DFT results

| Formula | Space group | Case | Functional | Theoretical VBM–CBM gap [eV] | observed |
|---|---|---|---|---|---|
| 1H-CaAlSi | - | (11-20) slab, t_film = 8.4 Å | PBE+D3 | 0.00 | bulk CaAlSi (P-6m2): band gap 0 eV (a metal, no gap) |
| GaAlAs2 | No. 156 | [0001] axis strained uniaxially by +3.6% | PBE0 | 2.03 | - |
| SrSc2TiO6 | No. 44 | with the lattice vectors of BaSc2TiO6 | PBE | 2.91 | - |
| ZrBr4 | No. 13 | - | DD-r²SCANH with spin-orbit coupling | 4.76 | - |